Reported measurements

LuAu (Pm-3m, 2 atoms per cell, diffraction) was studied experimentally, and its conventional cell volume equals 42.71 Å³.